Simulation summary

InGa₃Te₂Se₂ (R3m, #160), +1% biaxial strain in the (0001) plane / rVV10 (remark: without LO-TO splitting) / top zone-centre optical mode: 261 cm^-1
MgHgZn₂Se₄ (P3m1, #156) / GGA-PBEsol (remark: without LO-TO splitting) / top zone-centre optical mode: 303 cm^-1
LiLa₂OsO₆ (P2₁/c, #14) / r²SCAN (remark: without LO-TO splitting) / top zone-centre optical mode: 709 cm^-1
YCuSe₂ (P3m1, #156) / r²SCAN (remark: without LO-TO splitting) / top zone-centre optical mode: 221 cm^-1
BaAgGa₃ (I4mm, #107), +0.8% biaxial strain in the (001) plane / GGA-PBEsol (remark: without LO-TO splitting) / top zone-centre optical mode: 169 cm^-1
AgMnO₂ (C2/m, #12) / GGA-PBEsol (remark: not the ground state; without LO-TO splitting) / top zone-centre optical mode: 591 cm^-1
AgBr₃ (R-3m, #166) / PET-MAD-S 1.6 (machine-learned potential) (remark: without LO-TO splitting) / top zone-centre optical mode: 177 cm^-1
K2AuP (Cmcm) / r²SCAN+rVV10 (remark: without LO-TO splitting) / top zone-centre optical mode: 324 cm^-1
Mn₂CoPb (F-43m, #216) / GGA-PBEsol (remark: without LO-TO splitting) / top zone-centre optical mode: 235 cm^-1
Sc₂InAlN₄ (P3m1, #156), at 4 GPa / GGA-PBEsol (remark: doubtful: the cell's symmetry or starting geometry may have kept it from a lower structure; without LO-TO splitting) / top zone-centre optical mode: 728 cm^-1
Ni₄GeSi (P4/mmm, #123) / HSE (remark: without LO-TO splitting) / top zone-centre optical mode: 420 cm^-1
Zn₆SSe₅ (P3m1, #156) / Stillinger-Weber (force field) (remark: without LO-TO splitting) / top zone-centre optical mode: 438 cm^-1
MgGa₂Te₄ (I-4, #82) / GGA-PBEsol (remark: without LO-TO splitting) / top zone-centre optical mode: 255 cm^-1
Ca₄YSe₅ (I4/m, #87) / GGA-PBEsol (remark: without LO-TO splitting) / top zone-centre optical mode: 212 cm^-1
CdHg₂SeTe₂ (I-4m2, #119) / r²SCAN (remark: without LO-TO splitting) / top zone-centre optical mode: 155 cm^-1
SrNi(SO4)2 (R-3) / r²SCAN+U (remark: without LO-TO splitting) / top zone-centre optical mode: 1170 cm^-1
Ba₃InO (Pm-3m, #221) / GGA-PBEsol (remark: without LO-TO splitting) / top zone-centre optical mode: 145 cm^-1
LiTi₂As₃ (P-4m2, #115) / GGA-PBEsol (remark: without LO-TO splitting) / top zone-centre optical mode: 439 cm^-1
LaF₃ (lanthanum trifluoride) (P6₃cm, #185) / r²SCAN (remark: has imaginary modes; without LO-TO splitting) / top zone-centre optical mode: 435 cm^-1
wurtzite InAs (P63mc) / r²SCAN (remark: without LO-TO splitting) / top zone-centre optical mode: 212 cm^-1; vs experimental value: InAs (P63mc): highest zone-centre phonon = 217.2 cm⁻¹ (nanostructure, 78 K, Raman scattering)
InAl2N3 (Cc) / r²SCAN (remark: without LO-TO splitting) / top zone-centre optical mode: 737 cm^-1
Rb₂PdO₂ (Cmc2₁, #36), on the lattice of K2PdO2 / MACE-MPA-0 (machine-learned potential) (remark: without LO-TO splitting) / top zone-centre optical mode: 441 cm^-1
VCoPtPd (I-4m2, #119) / GGA-PBEsol (remark: doubtful; without LO-TO splitting) / top zone-centre optical mode: 223 cm^-1
BaFe₄Sb₂O₁₂ (I4/m, #87) / r²SCAN+U (remark: without LO-TO splitting) / top zone-centre optical mode: 757 cm^-1